PBEsol+DMFT at 600 K with a fixed double counting run on Co1 Hf2 In1 (Fm-3m), double counting: fixed, bands: pbesol, kelvin: 600 finished: magnetic ions' share of the states at the poorer edge of the gap by DMFT, taken as 0 if there is no gap or a wide band sets it = 0.00 %, electronic heat capacity coefficient by DMFT = 29.00 mJ/(mol K²)
r2SCAN+DMFT at 600 K with a fixed double counting run on Ir1 Si1 Ti1 (Pnma) finished: magnetic ions' share of the states at the poorer edge of the gap by DMFT, taken as 0 if there is no gap or a wide band sets it = 0.00 %, electronic heat capacity coefficient by DMFT = 6.12 mJ/(mol K²)
r2SCAN+DMFT at 600 K with a fixed double counting run on Ni2 Y3 Zn9 (Immm) finished: magnetic ions' share of the states at the poorer edge of the gap by DMFT, taken as 0 if there is no gap or a wide band sets it = 0.00 %, electronic heat capacity coefficient by DMFT = 22.8 mJ/(mol K²)
PBEsol+DMFT at 600 K with a fixed double counting run on Nb5Se8 (C2/m) finished: magnetic ions' share of the states at the poorer edge of the gap by DMFT, taken as 0 if there is no gap or a wide band sets it = 0.00 %, electronic heat capacity coefficient by DMFT = 12 mJ/(mol K²)
r2SCAN+DMFT at 600 K with a fixed double counting run on Co1 Mo1 Ti4 (Cmmm) finished: magnetic ions' share of the states at the poorer edge of the gap by DMFT, taken as 0 if there is no gap or a wide band sets it = 0.00 %, electronic heat capacity coefficient by DMFT = 26.82 mJ/(mol K²)
r2SCAN+DMFT at 600 K with a fixed double counting run on Co1 Sc2 Zr1 (Pnma) finished: magnetic ions' share of the states at the poorer edge of the gap by DMFT, taken as 0 if there is no gap or a wide band sets it = 0.00 %, electronic heat capacity coefficient by DMFT = 9.56 mJ/(mol K²)
PBEsol+DMFT at 600 K with a fixed double counting run on B1 Fe2 Ni1 (Pnma) finished: magnetic ions' share of the states at the poorer edge of the gap by DMFT, taken as 0 if there is no gap or a wide band sets it = 0.00 %, electronic heat capacity coefficient by DMFT = 50.4 mJ/(mol K²)
PBEsol+DMFT at 600 K with a fixed double counting run on Bi3 Ni1 (Pnma) finished: magnetic ions' share of the states at the poorer edge of the gap by DMFT, taken as 0 if there is no gap or a wide band sets it = 0.00 %, electronic heat capacity coefficient by DMFT = 5.40 mJ/(mol K²); vs expt.: Sommerfeld coefficient 11.08 mJ/(mol K²) (from the low-temperature heat capacity, on a polycrystal)
r2SCAN+DMFT at 600 K with a fixed double counting run on Mn4 Nb1 Ti1 (P63mc), double counting: fixed, bands: r2scan, kelvin: 600 finished: magnetic ions' share of the states at the poorer edge of the gap by DMFT, taken as 0 if there is no gap or a wide band sets it = 0.00 %, electronic heat capacity coefficient by DMFT = 28.8 mJ/(mol K²)
r2SCAN+DMFT at 600 K with a fixed double counting run on Nb13 Ti3 (Amm2) finished: magnetic ions' share of the states at the poorer edge of the gap by DMFT, taken as 0 if there is no gap or a wide band sets it = 0.00 %, electronic heat capacity coefficient by DMFT = 58.6 mJ/(mol K²)
r2SCAN+DMFT at 600 K with a fixed double counting run on Ti3Te2 (I4/mmm) finished: magnetic ions' share of the states at the poorer edge of the gap by DMFT, taken as 0 if there is no gap or a wide band sets it = 0.00 %, electronic heat capacity coefficient by DMFT = 9.0 mJ/(mol K²)
PBEsol+DMFT at 600 K with a fixed double counting run on ScNi4As2 (P42/mnm) finished: magnetic ions' share of the states at the poorer edge of the gap by DMFT, taken as 0 if there is no gap or a wide band sets it = 0.00 %, electronic heat capacity coefficient by DMFT = 12.25 mJ/(mol K²)
r2SCAN+DMFT at 600 K with a fixed double counting run on Ti4Ni2C (Fd-3m) finished: magnetic ions' share of the states at the poorer edge of the gap by DMFT, taken as 0 if there is no gap or a wide band sets it = 0.00 %, electronic heat capacity coefficient by DMFT = 19.04 mJ/(mol K²)
PBEsol+DMFT at 600 K with a fixed double counting run on GdNi2Ga (Pmma) finished: magnetic ions' share of the states at the poorer edge of the gap by DMFT, taken as 0 if there is no gap or a wide band sets it = 0.00 %, electronic heat capacity coefficient by DMFT = 4.96 mJ/(mol K²)
PBEsol+DMFT at 600 K with a fixed double counting run on Al6 Mn6 Nb1 Si8 (I4mm) finished: magnetic ions' share of the states at the poorer edge of the gap by DMFT, taken as 0 if there is no gap or a wide band sets it = 0.00 %, electronic heat capacity coefficient by DMFT = 32 mJ/(mol K²)
r2SCAN+DMFT at 600 K with a fixed double counting run on ScFe10Co5Be32 (F-43m), double counting: fixed, bands: r2scan, kelvin: 600 finished: magnetic ions' share of the states at the poorer edge of the gap by DMFT, taken as 0 if there is no gap or a wide band sets it = 0.00 %, electronic heat capacity coefficient by DMFT = 197 mJ/(mol K²)
PBEsol+DMFT at 600 K with a fixed double counting run on Cu7 Ni1 (Fm-3m) finished: magnetic ions' share of the states at the poorer edge of the gap by DMFT, taken as 0 if there is no gap or a wide band sets it = 0.00 %, electronic heat capacity coefficient by DMFT = 7.12 mJ/(mol K²)
PBEsol+DMFT at 600 K with a fixed double counting run on Fe2CuGe2 (Pmma) finished: magnetic ions' share of the states at the poorer edge of the gap by DMFT, taken as 0 if there is no gap or a wide band sets it = 0.00 %, electronic heat capacity coefficient by DMFT = 25.5 mJ/(mol K²); vs expt.: Sommerfeld coefficient 25.2 mJ/(mol K²) (at a low temperature, from the heat capacity, on a polycrystal)
r2SCAN+DMFT at 600 K with a fixed double counting run on Ge1 Si1 Ti2 (Pmc21), double counting: fixed, bands: r2scan, kelvin: 600 finished: magnetic ions' share of the states at the poorer edge of the gap by DMFT, taken as 0 if there is no gap or a wide band sets it = 0.00 %, electronic heat capacity coefficient by DMFT = 2.0 mJ/(mol K²)
PBEsol+DMFT at 600 K with a fixed double counting run on rock-salt TiC (Fm-3m) finished: magnetic ions' share of the states at the poorer edge of the gap by DMFT, taken as 0 if there is no gap or a wide band sets it = 0.00 %, electronic heat capacity coefficient by DMFT = 0.668 mJ/(mol K²); vs expt.: Sommerfeld coefficient 0.51 mJ/(mol K²) (B1 (NaCl type))
r2SCAN+DMFT at 600 K with a fixed double counting run on Ti4Co4Si7 (I4/mmm) finished: magnetic ions' share of the states at the poorer edge of the gap by DMFT, taken as 0 if there is no gap or a wide band sets it = 0.00 %, electronic heat capacity coefficient by DMFT = 16.8 mJ/(mol K²)
r2SCAN+DMFT at 600 K with a fixed double counting run on CaYNi (Cmcm) finished: magnetic ions' share of the states at the poorer edge of the gap by DMFT, taken as 0 if there is no gap or a wide band sets it = 0.00 %, electronic heat capacity coefficient by DMFT = 5.13 mJ/(mol K²)
PBEsol+DMFT at 600 K with a fixed double counting run on Fe2 Mn1 V3 (P-3m1), double counting: fixed, bands: pbesol, kelvin: 600 finished: magnetic ions' share of the states at the poorer edge of the gap by DMFT, taken as 0 if there is no gap or a wide band sets it = 0.00 %, electronic heat capacity coefficient by DMFT = 76.2 mJ/(mol K²)
PBEsol+DMFT at 600 K with a fixed double counting run on Nb1 Ta2 Te6 (C2/m) finished: magnetic ions' share of the states at the poorer edge of the gap by DMFT, taken as 0 if there is no gap or a wide band sets it = 0.00 %, electronic heat capacity coefficient by DMFT = 8.37 mJ/(mol K²)
r2SCAN+DMFT at 600 K with a fixed double counting run on V2C (P-3m1) finished: magnetic ions' share of the states at the poorer edge of the gap by DMFT, taken as 0 if there is no gap or a wide band sets it = 0.00 %, electronic heat capacity coefficient by DMFT = 2.76 mJ/(mol K²); vs expt.: VC0.5 (alloy, orthorhombic, Pbcn): Sommerfeld coefficient 2.27 mJ/(mol K²)
PBEsol+DMFT at 600 K with a fixed double counting run on Co3 Cu1 Ga2 Ti2 (Pn-3m), double counting: fixed, bands: pbesol, kelvin: 600 finished: magnetic ions' share of the states at the poorer edge of the gap by DMFT, taken as 0 if there is no gap or a wide band sets it = 0.00 %, electronic heat capacity coefficient by DMFT = 34.4 mJ/(mol K²)
PBEsol+DMFT at 600 K with a fixed double counting run on Ni2 Pt3 (C2/m), double counting: fixed, bands: pbesol, kelvin: 600 finished: magnetic ions' share of the states at the poorer edge of the gap by DMFT, taken as 0 if there is no gap or a wide band sets it = 0.00 %, electronic heat capacity coefficient by DMFT = 33.5 mJ/(mol K²)
r2SCAN+DMFT at 600 K with a fixed double counting run on C1 Ta1 Ti3 (C2/m) finished: magnetic ions' share of the states at the poorer edge of the gap by DMFT, taken as 0 if there is no gap or a wide band sets it = 0.00 %, electronic heat capacity coefficient by DMFT = 14.5 mJ/(mol K²)
PBEsol+DMFT at 600 K with a fixed double counting run on Nb1 Te8 Ti4 (C2/m) finished: magnetic ions' share of the states at the poorer edge of the gap by DMFT, taken as 0 if there is no gap or a wide band sets it = 0.00 %, electronic heat capacity coefficient by DMFT = 46.1 mJ/(mol K²)
PBEsol+DMFT at 600 K with a fixed double counting run on KNiCoTe2 (I-4m2), double counting: fixed, bands: pbesol, kelvin: 600 finished: magnetic ions' share of the states at the poorer edge of the gap by DMFT, taken as 0 if there is no gap or a wide band sets it = 0.00 %, electronic heat capacity coefficient by DMFT = 29.5 mJ/(mol K²)
PBEsol+DMFT at 600 K run on Ca4 Cr6 Li1 O26 Sr6 (P-3), double counting: following, bands: pbesol, kelvin: 600 finished: magnetic ions' share of the states at the poorer edge of the gap by DMFT, taken as 0 if there is no gap or a wide band sets it = 0.00 %, electronic heat capacity coefficient by DMFT = 284 mJ/(mol K²)
PBEsol+DMFT at 600 K with a fixed double counting run on Co1 Ga1 Sn1 (Pnma) finished: magnetic ions' share of the states at the poorer edge of the gap by DMFT, taken as 0 if there is no gap or a wide band sets it = 0.00 %, electronic heat capacity coefficient by DMFT = 6.72 mJ/(mol K²)